Crystal  Symmetry  Case  Theory  Remark  Result  experiment
CeIr2  Fd-3m  -  vdW-DF-cx  -  E_f -0.74 eV per atom  -
nickel sulfate  Cmcm  -  r2SCAN+U  -  root-mean-square displacement of nickel atoms along a at 298 K 0.075 Å; rms displacement of Ni along the b axis at 298 K 0.071 Å; Ni c-axis RMS displacement at 298 K 0.070 Å; root-mean-square displacement of sulfur atoms along a at 298 K 0.057 Å; rms displacement of S along the b axis at 298 K 0.062 Å; S c-axis RMS displacement at 298 K 0.069 Å  -
ZrTaIr2  P4/mmm  Co substituting for Ir, 1 in 16  rMS-RPBEl  -  DOS within ~0.4 eV of E_F 0.714 states/eV per atom  -
AuNdGe  P63mc  holes  r2SCAN with spin–orbit coupling  The undoped crystal's own electrons and holes change the coefficient by 10 μV/K or more up to 10²⁰ per cm³ at 300 K, up to 10²¹ at 600 K and up to 10²¹ at 900 K, and the second set's often at heavier doping and lower temperature too. Those values, of which some even have their sign reversed, hang on the overlap, and on giving electrons and holes the same relaxation time. r2SCAN can close a real gap  maximum S²σ/τ at 300 K 0.36 ×10¹⁰ W/(m K² s); maximum S²σ/τ at 600 K 0.54 ×10¹⁰ W/(m K² s); maximum S²σ/τ at 900 K 0.56 ×10¹⁰ W/(m K² s)  -
disilicon dinitride oxide  Cmc21  nearest-neighbor v_O–F_O pair  PBE0  at or just beyond a band edge in HSE06  (−2/−3) thermodynamic transition level above the valence band edge 7.11 eV; (−2/−3) thermodynamic transition level below the conduction band edge 0.25 eV  -
Au3Ag7Sb  P3m1  -  r2SCAN  -  abs. cross section per particle volume (small sphere in water, 400–700 nm) 25 μm²/μm³; abs. cross section per particle volume (small sphere in water, 700–1350 nm) 3.3 μm²/μm³  -
CaP7  P21/c  -  r2SCAN with spin–orbit coupling  The undoped crystal's own electrons and holes change the coefficient by 10 μV/K or more up to 10¹⁸ per cm³ at 900 K, and the second set's often at heavier doping and lower temperature too. Those values hang on the gap, and on giving electrons and holes the same relaxation time. r2SCAN usually makes a gap too narrow. HSE06 gives these bands a gap of 1.62 eV  intrinsic S at T = 600 K (DOS scattering model) -567 uV/K; intrinsic S at T = 900 K (DOS scattering model) -323 uV/K  -
CaLaMgAl2Si3O13H  P21/m  at T = 600 K  r2SCAN  -  lattice thermal conductivity along the a axis 2.1 W/mK; b-direction phonon thermal conductivity k_ph 2.7 W/mK; κ_L along c 2.0 W/mK  -
Al2YLaO6 (1 1 1)  Pmn21  -  r2SCAN  -  surface formation energy 1.67 J/m^2  -
zinc sulfide  P3m1  -  r2SCAN  -  elastic shear modulus 35.7 GPa; elastic modulus (E) 93.0 GPa; ν 0.30; mass density 4.13 g/cm³; inverse volume compressibility 78.5 GPa; A^U 0.17  ZnS (F-43m): Poisson's ratio = 0.32 (295 K, Voigt-Reuss-Hill average of measured elastic constants); ZnS (phase not stated): shear modulus = 33 GPa (ceramic, 293 K, polycrystal average computed from measured single-crystal data), Young's modulus = 74.5 GPa, density = 4.1 g/cm³; ZnS (β, F-43m): bulk modulus = 76.6 GPa
Sn3In2S7  P21/m  -  r2SCAN with spin–orbit coupling  The undoped crystal's own electrons and holes change the coefficient by 10 μV/K or more up to 10¹⁸ per cm³ at 600 K and up to 10¹⁹ at 900 K, and the second set's often at heavier doping and lower temperature too. Those values hang on the gap, and on giving electrons and holes the same relaxation time. r2SCAN usually makes a gap too narrow. HSE06 gives these bands a gap of 1.02 eV  intrinsic Seebeck coefficient at 600 K -109 uV/K; intrinsic Seebeck coefficient at 900 K -59 uV/K  -
C8H10Br2N6O2Zn  P-1  -  r2SCAN+rVV10  -  energy above the convex hull 98 meV per atom; cohesion energy 4.67 eV per atom; mass density 2.34 g/cm³  -
(LaxLu1−x)2O3 (x = 0.625)  Ia-3  random alloy  HSE06  -  calculated band gap including spin-orbit coupling 4.75 eV  -
In2AlGaS4  C2  -  PBEsol  -  min. Al–1NN distance 2.266 Å; distance from Al to its farthest first-shell neighbor 2.280 Å  -
PbCuHo  P63mc  electrons  HSE06  -  maximum S²σ/τ at 300 K 1.5 ×10¹⁰ W/(m K² s); maximum S²σ/τ at 600 K 6.0 ×10¹⁰ W/(m K² s); maximum S²σ/τ at 900 K 12 ×10¹⁰ W/(m K² s)  -
CuNiF6  R-3  -  PBEsol  -  E_f -1.49 eV per atom  -